First-principles data

[r2SCAN+rVV10] Ga4SrTe7 in Pmn2_1, orthorhombic: hole mass (along b) = 0.36 m_e, hole mass (along c) = 2.3 m_e, hole mass (along a) = 2.4 m_e
[r²SCAN] Ruddlesden-Popper Sr2TiO4 in I4/mmm, Gd substituting for Sr, 1 in 10 (remark: doubtful): net spin moment of the cell = 6.875 μB, largest spin moment on one atom = 6.926 μB
[r²SCAN] In6Fe6Y in Immm, orthorhombic: magnetisation = 0.78 T, spin polarisation at Fermi level = -42 %
[EAM (force field)] Mo3Ti4 in Cm, monoclinic, under biaxial strain of -2% in the (010) plane: energy relative to the unstrained cell = 8.767 meV/atom, mean in-plane stress, positive in tension = -4.219 GPa
[r2SCAN+SOC] CuBaSi in P4/nmm, tetragonal, neutral H interstitial defect (H_i), 24-atom supercell, referenced to the pure elements: formation energy = -0.4 eV
[r²SCAN] AlY2 in Pnma, orthorhombic: reflectance (450 nm) = 48 %, reflectance (550 nm) = 54 %, reflectance (633 nm) = 53 %, reflectance (650 nm) = 53 %
[r2SCAN + spin-orbit coupling] FePSe in P21/c (remark: The undoped crystal's own electrons and holes change the coefficient by 10 μV/K or more up to 10¹⁸ per cm³ at 300 K, up to 10²⁰ at 600 K and up to 10²⁰ at 900 K, and the second set's often at heavier doping and lower temperature too. Those values, of which some even have their sign reversed, hang on the gap, and on giving electrons and holes the same relaxation time. r2SCAN usually makes a gap too narrow. HSE06 gives these bands a gap of 0.94 eV): undoped conductivity over relaxation time (best conducting, 300 K) = 0.014 ×10¹⁸ per Ω m s, undoped conductivity over relaxation time (best conducting, 600 K) = 0.55 ×10¹⁸ per Ω m s, undoped conductivity over relaxation time (best conducting, 900 K) = 2.3 ×10¹⁸ per Ω m s, undoped conductivity over relaxation time (second, 300 K) = 0.0060 ×10¹⁸ per Ω m s, undoped conductivity over relaxation time (second, 600 K) = 0.26 ×10¹⁸ per Ω m s, undoped conductivity over relaxation time (second, 900 K) = 1.3 ×10¹⁸ per Ω m s
[r2SCAN+rVV10] trigonal ZrS2(0001) on a trigonal SrMg2Sb2(0001) substrate: work of separation = 0.562 J/m², shortest distance across = 2.60 Å, interface dipole = 1.48 eV
[r²SCAN] Al2PtIrSr in P4/nmm, tetragonal: bulk modulus = 110 GPa
[r²SCAN] Au4Pt in I4/m, tetragonal: computed band gap with spin-orbit coupling = 0.00 eV
[r²SCAN] TiVTc2 in Fm-3m, (311) surface: work function = 3.8 eV
[revPBE] Cs2W3O12Te in P6_3, hexagonal: lattice constant a = 7.452 Å, lattice constant c = 13.513 Å [expt.: a = 7.328, c = 12.408 Å (296 K, diffraction)]
[PBEsol] CoZrP in Pnma, orthorhombic: density = 7.41 g/cm³, energy above competing phases = -103 meV/atom, states at Fermi level = 0.15 per eV per atom
[r²SCAN] Ga2Ru2La2C in C2/m, monoclinic, recoil-free γ-ray resonance absorption by ruthenium-99: isomer shift against Ru metal (Ru) = -0.13 mm/s, quadrupole coupling (Ru) = -0.07 mm/s, field gradient Vzz (Ru) = -0.88 ×10²¹ V/m², field gradient's asymmetry (Ru) = 0.25
[r2SCAN+rVV10] Ca4As2Se in Fd-3m, cubic, 300 K: cubic forces at classical thermal displacements percent of harmonic = 20, four phonon percent of heat carrying phonons scattering = 5, tunnelling percent of conductivity = 5
[r2SCAN+rVV10] HgIn2ThBr6 in P1: states at the Fermi level per eV per atom of its element (Hg 5d) = 0.001, states at the Fermi level per eV per atom of its element (In 5s) = 0.043, states at the Fermi level per eV per atom of its element (In 5p) = 0.041, states at the Fermi level per eV per atom of its element (Th 6d) = 0.005, states at the Fermi level per eV per atom of its element (Th 5f) = 0.004, states at the Fermi level per eV per atom of its element (Br 4p) = 0.004